Calculated properties

We ran DFT-r2SCAN on YNbSi (I4/mmm) and found that its states at the Fermi level is 0.63 per eV per atom.
When R-3m CdCN2(01-12) on R-3m Sb2Te3(0001) is calculated with r2SCAN+rVV10, the work of separation is 0.41 J/m², the shortest distance across is 3.08 Å and the interface dipole is 0.36 eV.
We ran DFT-r2SCAN on Bi₂Cu₅B₄O₁₄ (P-1) (at a temperature of 300 K) and found that its isochoric heat capacity is 2.36 MJ/(m³ K).
When Geᵢ× in ordered RhZn₂Ge₀.₅Si₀.₅ (P-6m2) (32 atoms/cell) is calculated with DFT-r2SCAN (remark: doubtful: the average over energy may be far from the value at the Fermi level itself, and can even change the other way), the density of states within about 0.4 eV of the Fermi level is 0.228 states/eV per atom.
When Zr3NbO (Pm-3m) is calculated with DFT-r2SCAN, the plasma frequency is 4.71 eV, the rms Fermi velocity is 5.35 ×10⁵ m/s and the resistivity times mean free path is 12.3 ×10⁻¹⁶ Ω m².
When ordered PbS₀.₅Se₀.₅ (C2/m) is calculated with DFT-r2SCAN (remark: doubtful), the mean electron effective mass is 0.16 m_e.
We ran r2SCAN+rVV10 on Tl₃CeBi₂Se₆ (C2/m) and found that its sizes of spin moments (with spin-orbit coupling, Ce) is 0.97 μB and its net spin moment (with spin-orbit coupling) is 0.94 μB per formula unit.
When YFe₄Si₂ (Pnnm) is calculated with r2SCAN+DMFT at 600 K with a fixed double counting, paramagnetic, the paramagnet's gap by DMFT is 0.0 eV, the largest instantaneous local moment along one axis by DMFT is 2.06 μB and the paramagnet's largest lasting local moment along one axis by DMFT is 1.17 μB.
We ran DFT-r2SCAN on Ag₂GeS₃ (Cmc2₁) and found that its band edge's slope at 300 K (valence edge at a fixed lattice) is -0.08 meV/K, its band edge's zero point shift (valence edge at a fixed lattice) is 37 meV and its band edge's shift at 300 K (valence edge at a fixed lattice) is 3 meV.
We ran r2SCAN+U+rVV10 on RbScTiBr₆ (C2/c) and found that its energy above hull is 34 meV/atom and its density is 3.53 g/cm³.
When Sn_In (site 2 of 3) in ordered CuIn₁.₅Ga₀.₅ (P-4m2) (1 of 12 replaced) is calculated with r2SCAN+SOC, the density of states within about 0.4 eV of the Fermi level is 0.298 states/eV per atom.
When NbAsO4 (P-1) is calculated with r2SCAN+rVV10, the shear modulus is 32.8 GPa, the Young's modulus is 80.9 GPa, the Poisson ratio is 0.23, the density is 4.74 g/cm³, the hydrostatic bulk modulus is 22.9 GPa and the universal anisotropy index is 8.5.
We ran DFT-r2SCAN on Y6GeAs2S3 (C2/m) and found that its resistivity times mean free path along worst axis is 24.0 ×10⁻¹⁶ Ω m².
When La2ZnS4 (Pnma) is calculated with r2SCAN+rVV10, the calculated band gap is 3.01 eV.
When CoV (Pm-3m) (+1% uniaxial strain along [110], other dimensions held) is calculated with OFR2, the net magnetic moment is 0.98 μB/atom.
We ran DFT-r2SCAN on Ca_Y in Mg₂YAu (F-43m) (1 of 8 replaced) (remark: doubtful: the k-mesh, or the interpolation on it, may be too coarse) and found that its density of states within about 0.4 eV of the Fermi level is 0.480 states/eV per atom.
When C₁₀H₆N₄O₄S₂ (P2₁/c) is calculated with DFT-r2SCAN, the r2SCAN gap without the coupling is 1.45 eV.
When strontium vacancy diffusion in α-SrSiO₃ (ion charge: 2, path: the easiest) is calculated with HSE06 on a learned potential's paths, the migration barrier is 1.48 eV.
When Rb₃GeCl₇ (P4/mbm) is calculated with r2SCAN + spin-orbit coupling, the valence spin splitting is 0.00 meV, the valence spin splitting coefficient α is 0.00 eV Å, the conduction spin splitting is 0.00 meV and the conduction spin splitting coefficient α is 0.00 eV Å.
When Ti₂Pd₃Au₃ (R32) is calculated with DFT-r2SCAN, the resistivity times mean free path along worst axis is 17.4 ×10⁻¹⁶ Ω m².
We ran r2SCAN+rVV10 on Fm-3m Co(110) on Pm-3m FeCo(110) and found that its work of separation is 4.44 J/m², its shortest distance across is 2.32 Å and its contact potential is -0.381 eV.
Measurements on GaAs (F-43m) find a volume of 22.59 Å³/atom (diffraction). We ran r2SCANh on zinc-blende GaAs (F-43m) and found that its volume is 22.6 Å³/atom.
We ran HSE06 + spin-orbit coupling on conduction-band electrons in Au₃ScO₆ (P-1) and found that its Seebeck coefficient at 300 K (doping 1e+18 per cm³) is -703 μV/K, its Seebeck coefficient at 300 K (doping 1e+19 per cm³) is -504 μV/K, its Seebeck coefficient at 300 K (doping 1e+20 per cm³) is -308 μV/K and its Seebeck coefficient at 300 K (doping 1e+21 per cm³) is -122 μV/K.
When Zn₂MnPN₄ (I-42m) is calculated with DFT-r2SCAN, the elastic constant (C11) is 294 GPa, the elastic constant (C12) is 153 GPa, the elastic constant (C13) is 141 GPa, the elastic constant (C33) is 247 GPa, the elastic constant (C44) is 110 GPa and the elastic constant (C66) is 135 GPa.
We ran r2SCAN+rVV10 with HSE06 band edges on Fm-3m Na2Se(110) on Ia-3 AgSbF6(110) and found that its valence offset (film less substrate) is 2.09 eV and its conduction offset (film less substrate) is 1.70 eV.
We ran DFT-r2SCAN on SnP₃/AlN(10-10) and found that its interface energy is 1.85 J/m².
We ran r2SCAN+U on CrWF₆ (P2₁/m) and found that its formation energy is -2.76 eV/atom.
We ran DFT-HSE06 on F_O in CaBiO(CO₃)F (Pcca) (Wyck. 4d, x/a = 0.25, y/b = 0, z/c = 0.0) (remark: The perfect crystal gains by a distortion that a defect or a carrier set off in another calculation, so it is probably unstable at 0 K, and these numbers are for the undistorted form) and found that its transition level above valence band (+1/-1) is 3.70 eV and its transition level below conduction band (+1/-1) is 0.33 eV.
When ScNiPt₆ (P4/mmm) is calculated with DFT-r2SCAN (remark: metallic, and in good metals electrons carry most of the heat), the bulk over shear modulus is 2.47, the longitudinal sound speed is 4.46 km/s, the transverse sound speed is 2.29 km/s, the mean sound speed is 2.56 km/s, the Debye temperature is 309 K and the minimum lattice thermal conductivity is 0.82 W/(m K).
When K₃Au₃H₄F₂ (Cm) is calculated with DFT-HSE06, the calculated band gap is 3.59 eV.
When ScPaTiO₆ (P-31c) is calculated with DFT-r2SCAN, the distance to the next valence band is 0.32 eV.
We ran r2SCAN+rVV10 on F-43m InSb(110) on Pnma Sb2Se3(100) and found that its work of separation is 0.24 J/m², its shortest distance across is 2.65 Å and its interface dipole is -0.09 eV.